Crystal; Space group; System; Method; Remark; Result; lab value
BaMgAgGa; R3m; at 1.5 GPa; r2SCAN meta-GGA; -; "a-axis lattice constant 4.683 angstrom; lattice constant c 17.26 angstrom; ρ_calc 5.155 g/cm³; mean NN distance 2.877 angstrom; shortest Ag–neighbor distance in the first coordination shell 2.734 angstrom; longest Ag bond length in the first coordination shell 2.875 angstrom"; -
zircon gadolinium orthovanadate; -; -; B3LYP; -; "a-axis lattice constant 7.272 angstrom; lattice constant c 6.390 angstrom"; a = 7.218, c = 6.356 Å (zircon, X-ray powder diffraction)
rhombohedral Ge3C; No. 166; -; r2SCAN meta-GGA; -; "a-axis lattice constant 3.641 angstrom; lattice constant c 36.12 angstrom; ρ_calc 5.524 g/cm³; mean NN distance 2.124 angstrom; shortest C–neighbor distance in the first coordination shell 1.991 angstrom; longest C bond length in the first coordination shell 2.184 angstrom"; -
tetragonal MnSn2 (manganese distannide); No. 140; -; r2SCAN meta-GGA; -; "a-axis lattice constant 6.740 angstrom; lattice constant c 5.605 angstrom"; a = 6.644, c = 5.421 Å (157 K, diffraction)
CaCu3O4; Cmmm; -1.5% uniaxial strain along [010]; r2SCAN meta-GGA; -; "a-axis lattice constant 5.453 angstrom; unit-cell edge length b 10.67 angstrom; lattice constant c 3.279 angstrom; ρ_calc 5.133 g/cm³; mean NN distance 1.981 angstrom; shortest O–neighbor distance in the first coordination shell 1.907 angstrom"; -
B2 ScAu; -; -; revPBE+D3; -; a-axis lattice constant 3.339 angstrom; a = 3.369 Å (experimental lattice constant quoted from earlier work)
rhombohedral GaAlN2; No. 160; under biaxial strain of +3.6% in the (0001) plane; DFT (PBEsol); -; "a-axis lattice constant 3.253 angstrom; lattice constant c 30.33 angstrom; ρ_calc 4.472 g/cm³; mean NN distance 1.928 angstrom; shortest Ga–neighbor distance in the first coordination shell 1.953 angstrom; longest Ga bond length in the first coordination shell 1.980 angstrom"; -
cubic Cs2MnFeC6N6; No. 225; -; r2SCAN meta-GGA; -; "a-axis lattice constant 10.49 angstrom; ρ_calc 3.067 g/cm³; mean NN distance 1.598 angstrom"; -
monoclinic CaPt2AuO6; No. 12; N_O (3-fold site), 1 in every 18 substituted; r2SCAN meta-GGA; -; "a-axis lattice constant 7.251 angstrom; unit-cell edge length b 10.29 angstrom; lattice constant c 3.281 angstrom; mean distance between the dopant and its 3 nearest neighbours 2.015 angstrom; relative variation of the volume per atom -0.655 %"; -
rhombohedral CsGeCl3; R3m; -; rVV10; -; "a-axis lattice constant 7.526 angstrom; lattice constant c 9.303 angstrom"; -
monoclinic In3Ga2AlSb6; No. 3; -; r2SCAN meta-GGA; -; "a-axis lattice constant 6.346 angstrom; unit-cell edge length b 6.382 angstrom; lattice constant c 9.999 angstrom"; -
L12 TiPd3; -; -; r2SCAN meta-GGA; -; "a-axis lattice constant 3.898 angstrom; ρ_calc 10.29 g/cm³; mean NN distance 2.756 angstrom; shortest Ti–neighbor distance in the first coordination shell 2.756 angstrom; longest Ti bond length in the first coordination shell 2.756 angstrom"; a = 3.82 Å (diffraction)
monoclinic TaNb4Ru5; No. 10; +0.8% [001] uniaxial strain; r2SCAN meta-GGA; -; "a-axis lattice constant 6.924 angstrom; unit-cell edge length b 3.063 angstrom; lattice constant c 7.518 angstrom; ρ_calc 11.09 g/cm³; mean NN distance 2.645 angstrom; shortest Ta–neighbor distance in the first coordination shell 2.639 angstrom"; -
Mn3Al; Pm-3m; -; DFT (PBEsol); -; "a-axis lattice constant 3.593 angstrom; ρ_calc 6.868 g/cm³; mean NN distance 2.540 angstrom; average distance between Al and its 12 nearest neighbours 2.540 angstrom"; -
6R-tantalum disulphide; -; -; r²SCAN+rVV10; -; "a-axis lattice constant 3.344 angstrom; lattice constant c 35.99 angstrom"; a = 3.335, c = 35.85 Å (hR6, hexagonal cell)
tetragonal CaB2C2; No. 140; -; r2SCAN meta-GGA; -; "a-axis lattice constant 5.350 angstrom; lattice constant c 7.414 angstrom; ρ_calc 2.683 g/cm³; mean NN distance 1.769 angstrom; average distance between Ca and its 16 nearest neighbours 2.757 angstrom"; a = 5.373, c = 7.415 Å (X-ray powder diffraction)
WPd3; I4/mmm; -; r2SCAN meta-GGA; -; "a-axis lattice constant 3.848 angstrom; lattice constant c 7.980 angstrom; ρ_calc 14.14 g/cm³; mean NN distance 2.721 angstrom; shortest Pd–neighbor distance in the first coordination shell 2.721 angstrom; longest Pd bond length in the first coordination shell 2.772 angstrom"; -
tetragonal Ti4IrAg; No. 123; 8 GPa; r2SCAN meta-GGA; -; "a-axis lattice constant 2.979 angstrom; lattice constant c 10.49 angstrom; ρ_calc 8.771 g/cm³; mean NN distance 2.708 angstrom; shortest Ti–neighbor distance in the first coordination shell 2.647 angstrom; longest Ti bond length in the first coordination shell 3.355 angstrom"; -
tetragonal strontium zirconium trioxide; No. 140; -; HSE06 hybrid DFT; -; "a-axis lattice constant 5.769 angstrom; lattice constant c 8.334 angstrom; ρ_calc 5.432 g/cm³; mean NN distance 2.193 angstrom"; a = 5.85, c = 8.295 Å (tetragonal, high-temperature form, above 900 C), density = 5.3 g/cm³ (tetragonal perovskite, 1173 K, theoretical density)
tetragonal AgHg2InS4; No. 121; +3% [001] uniaxial strain; r2SCAN meta-GGA; -; "a-axis lattice constant 5.834 angstrom; lattice constant c 11.95 angstrom; ρ_calc 6.143 g/cm³; mean NN distance 2.517 angstrom; shortest In–neighbor distance in the first coordination shell 2.488 angstrom; longest In bond length in the first coordination shell 2.488 angstrom"; -
trigonal Ni2PtCu4Al3; No. 156; 4 GPa; r2SCAN meta-GGA; -; "a-axis lattice constant 3.985 angstrom; lattice constant c 9.792 angstrom; ρ_calc 7.987 g/cm³; mean NN distance 2.375 angstrom; shortest Pt–neighbor distance in the first coordination shell 2.529 angstrom; longest Pt bond length in the first coordination shell 2.892 angstrom"; -
trigonal LaIrSbO6; No. 149; under biaxial strain of -3% in the (0001) plane; r2SCAN meta-GGA; -; "a-axis lattice constant 5.145 angstrom; lattice constant c 5.366 angstrom; ρ_calc 7.410 g/cm³; mean NN distance 2.037 angstrom; shortest Sb–neighbor distance in the first coordination shell 1.987 angstrom; longest Sb bond length in the first coordination shell 1.987 angstrom"; -
orthorhombic VRuPtAu; No. 47; under biaxial strain of +3% in the (100) plane; r2SCAN meta-GGA; doubtful; "a-axis lattice constant 3.684 angstrom; unit-cell edge length b 3.985 angstrom; lattice constant c 4.168 angstrom; ρ_calc 14.76 g/cm³; mean NN distance 2.714 angstrom; shortest V–neighbor distance in the first coordination shell 2.714 angstrom"; -
monoclinic BaSiP2O8; No. 12; Sn_P, 1 in every 8 substituted; HSE06 hybrid DFT; -; "a-axis lattice constant 7.964 angstrom; unit-cell edge length b 5.025 angstrom; lattice constant c 7.726 angstrom; mean distance between the dopant and its 4 nearest neighbours 1.917 angstrom; relative variation of the volume per atom 1.932 %"; -
Hf3Ge2; P4/mbm; -3.6% biaxial strain in the (001) plane; r2SCAN meta-GGA; -; "a-axis lattice constant 6.859 angstrom; lattice constant c 3.813 angstrom; ρ_calc 12.60 g/cm³; mean NN distance 2.627 angstrom; shortest Ge–neighbor distance in the first coordination shell 2.513 angstrom; longest Ge bond length in the first coordination shell 2.828 angstrom"; unstrained Hf3Ge2 (U3Si2 type, P4/mbm): a = 7.06, c = 3.72 Å
D022 titanium trialuminide; No. 139; -; r2SCAN meta-GGA; -; "a-axis lattice constant 3.824 angstrom; lattice constant c 8.565 angstrom; ρ_calc 3.417 g/cm³; mean NN distance 2.704 angstrom"; a = 3.854, c = 8.584 Å (diffraction), density = 3.35 g/cm³
tetragonal MnFe2In3; No. 123; -; DFT (PBEsol); -; "a-axis lattice constant 2.907 angstrom; lattice constant c 11.37 angstrom; ρ_calc 8.834 g/cm³; mean NN distance 2.787 angstrom; average distance between In and its 8 nearest neighbours 2.796 angstrom"; -
tetragonal AgIn3Sb3; No. 107; 3 GPa; DFT (PBEsol); -; "a-axis lattice constant 3.213 angstrom; lattice constant c 31.75 angstrom; ρ_calc 8.285 g/cm³; mean NN distance 3.096 angstrom; shortest Ag–neighbor distance in the first coordination shell 2.933 angstrom; longest Ag bond length in the first coordination shell 3.213 angstrom"; -
cubic IrSbTe; No. 198; -; HSE06 hybrid DFT; -; "a-axis lattice constant 6.403 angstrom; ρ_calc 11.17 g/cm³; mean NN distance 2.650 angstrom; shortest Ir–neighbor distance in the first coordination shell 2.643 angstrom; longest Ir bond length in the first coordination shell 2.663 angstrom"; a = 6.397 Å (pyrite type, 298 K, ordered), density = 11.2 g/cm³ (pyrite type, 298 K, ordered, X-ray density)
simple hexagonal elemental tin; -; -; r2SCAN meta-GGA; -; "a-axis lattice constant 3.225 angstrom; lattice constant c 3.047 angstrom; ρ_calc 7.181 g/cm³; mean NN distance 3.047 angstrom; average distance between Sn and its 8 nearest neighbours 3.181 angstrom"; Sn (phase not stated): density = 7.3 g/cm³ (293 K, higher of two allotrope values)
orthorhombic Cu2ZnGeS4 (CZGeS); No. 40; under biaxial strain of +1.5% in the (100) plane; r2SCAN meta-GGA; -; "a-axis lattice constant 7.595 angstrom; unit-cell edge length b 7.588 angstrom; lattice constant c 10.62 angstrom; ρ_calc 4.268 g/cm³; mean NN distance 2.266 angstrom; shortest S–neighbor distance in the first coordination shell 2.224 angstrom"; unstrained Cu2ZnGeS4 (orthorhombic wurtz-stannite, Pmn21): density = 4.35 g/cm³ (calculated from X-ray cell)
rhombohedral NaBi2TaO6; No. 146; W_Ta, 1 in every 4 substituted; r2SCAN meta-GGA; doubtful: the run may have ended in a false, metastable or unconverged electronic or spin state; "a-axis lattice constant 5.814 angstrom; lattice constant c 14.61 angstrom; mean distance between the dopant and its 6 nearest neighbours 1.985 angstrom; relative variation of the volume per atom -0.457 %"; -